{"formula": "zincblende BP", "sg": "F-43m", "xc": "r²SCANh", "remark": "without LO-TO splitting", "top zone-centre optical mode [cm⁻¹]": 833, "experiment": "highest zone-centre phonon 794 cm⁻¹ (zinc blende, 300 K, Raman scattering)"}